Calculated properties

Formula & Symmetry & System & Theory & Result & measured \\
\hline
SrCaHg2O4 & R-3m, #166 & - & a learned potential, harmonic, on a structure that the potential relaxed and DFT didn't & minimum optical mode frequency at Γ from a machine-learning force field (MLFF, imaginary modes negative) 15 1/cm; ω_max(Γ) (MLIP, no LO-TO splitting) 743 1/cm; lowest vibrational wavenumber among modes that double the unit cell (machine-learned force field, negative when imaginary) 7 1/cm; frequency of the most unstable phonon mode with a machine-learned interatomic potential (negative, or 0 if all modes are stable) 0 1/cm; MLIP maximum phonon frequency 758 1/cm; MLIP-predicted mean phonon wavenumber 269 1/cm & - \\
Sn4AsSe3 & R-3m, #166 & - & r2SCAN & ΔH_f -0.3 eV atom⁻¹ & - \\
RaOs2B2 & I4/mmm, #139 & - & r2SCAN+rVV10 & density 11.05 g/cc; formation energy with respect to competing phases 59 meV per atom; atomisation energy per atom 6.44 eV atom⁻¹; DOS(E_F) 0.72 per eV per atom & - \\
Ca2N & R-3m & +1.5% biaxial strain in the (0001) plane, other dimensions held & PET-OMAD-S (machine-learned potential) & lowest optical phonon frequency at Γ (imaginary shown as negative) 170.8 1/cm & - \\
ordered Ta0.5Nb0.5Ge & P-6m2, #187 & - & PET-MAD-S 1.6 (machine-learned potential) & ΔH_f 0.2 eV atom⁻¹ & - \\
NaSi2BO6 & P1 & - & r2SCAN & high-frequency dielectric constant ε_∞ (r2SCAN) 2.38 & - \\
rock-salt CdTe & - & - & PBEsol & calculated energy band gap 0.0 eV & CdTe (phase not stated): band gap 1.44 eV (298 K, one of two phases listed, phase not identified) \\
fcc Sc & - & - & PBEsol & Hill-averaged Poisson ratio 0.301; longitudinal wave velocity of the polycrystalline aggregate 5.247 km/s; v_t (polycrystal) 2.798 km/s; elastic-constant Debye temperature T_D 324.9 K & Sc (P63/mmc): longitudinal speed of sound 5.57 km/s (polycrystal, transducer transit time), transverse speed of sound 3.07 km/s; Sc (hcp, α, P63/mmc): Poisson's ratio 0.279 (298 K); Sc (α, hcp, P63/mmc): Debye temperature 345.3 K (at 0 K) \\
CsPbBiS3 & P2_1/m, #11 & - & r2SCAN+rVV10 & magnetization M 0.0 Bohr magnetons per atom & - \\
ordered Zn0.5Cd0.5Te & P-4m2, #115 & - & PBEsol & calculated direct gap E_g,dir 0.827 eV & - \\
GaS & R-3m & sheet, 1 layer & HSE06@PBE & surface ionisation energy 6.8 eV & GaS (P63/mmc): surface ionisation energy 6.5 eV (ultraviolet photoemission in ultrahigh vacuum) \\
Ba3CoO5 & I4/mcm & - & r2SCAN & maximum local moment m_max 2.91 μB; magnetization 0.00 T; energy of the lowest non-ferromagnetic order relative to the ferromagnetic state -2 meV per magnetic atom & - \\
LiCrS2 & P-3m1, #164 & - & PBE & calculated direct band gap 1.37 eV & - \\
UB2O6 & C2/c, #15 & - & HSE06+D3 & calculated energy band gap 4.9 eV & - \\
Mn2Fe7Pt3Si8 & P4/mmm, #123 & - & PBE & density 9.28 g/cc; formation energy with respect to competing phases 68 meV per atom; atomisation energy per atom 5.22 eV atom⁻¹; DOS(E_F) 0.30 per eV per atom & - \\
RbTl3SnTe4 & P-43n, #218 & - & r2SCAN+rVV10 & magnetization M 0.0 Bohr magnetons per atom & - \\
KMnCrSe2 & P4_2/mmc, #131 & - & r2SCAN & maximum local moment m_max 3.99 μB; magnetization 0.00 T & - \\
K2Mn2FeS4 & Ccce, #68 & - & PBE & density 3.11 g/cc; atomisation energy per atom 3.83 eV atom⁻¹ & - \\
zinc-blende ZnO & - & (111) plane strained biaxially by -3% & PBEsol & Hill shear modulus 34.98 GPa; Hill Young's modulus E_H 98.05 GPa; elastic strain energy 17.38 meV per atom; mean in-plane stress (negative in compression) -7.141 GPa; Hill-averaged Poisson ratio 0.401 & unstrained ZnO (P63mc): Young's modulus 125 GPa (polycrystal, 298 K); unstrained ZnO (hexagonal, P63mc): Poisson's ratio 0.358 (293 K, polycrystal average from single-crystal data); unstrained ZnO (wurtzite, P63mc): shear modulus 45 GPa \\
AlB2-type MgB2 & P6/mmm & - & r2SCAN & electron-phonon resistivity at 300 K 6 uOhm cm & resistivity 9.6 μΩ cm (polycrystal, 300 K) \\
Na4Si5O12 & Ima2, #46 & - & r2SCAN+rVV10 & volume per atom 13 Å^3/atom & - \\
CsTlSn2Te4 & I222, #23 & - & r2SCAN & ion-clamped dielectric constant 12.41 & - \\
RuAl2 & Fddd & - & r2SCAN+rVV10 & density 6.28 g/cc; formation energy with respect to competing phases -84 meV per atom; atomisation energy per atom 5.48 eV atom⁻¹ & density 6.206 g/cm³ (X-ray) \\
2H-ZnS & - & uniaxially strained by -3% along [0001] & PBEsol & average electron effective mass 0.18 m₀ & unstrained ZnS (P63mc): electron mass 0.28 m_e (experimental value quoted from Madelung's 1992 compilation) \\
Sb2Te3 & R-3m, #166 & two-dimensional crystal, layer count 2 & PBE+D3 & energy of cleavage 0.4 J m⁻² & - \\
Hg4H2ClF2 & P-1, #2 & - & r2SCAN+rVV10, from the optical spectrum & plasma frequency of the conduction electrons 5.02 eV & - \\
LiLaAl2B6 & I4/mmm & - & PBE & G 68 GPa; Young's modulus of elasticity 171 GPa & - \\
Ba4Ge & Pm-3m & - & r2SCAN & ΔH_f -0.2 eV atom⁻¹ & - \\
ScAlP2 & P3m1, #156 & - & LDA & ΔH_f -0.7 eV atom⁻¹ & - \\
NaCl-type BaO & - & - & HSE06@PBE & calculated energy band gap 3.4 eV & band gap 4.0 eV (rocksalt) \\
ordered CaTe0.25S0.75 & Pm-3m, #221 & - & SCAN & average electron effective mass 0.40 m₀ & - \\
PBrCl3 & P2_1, #4 & - & r2SCAN+D4 & density 2.42 g/cc & - \\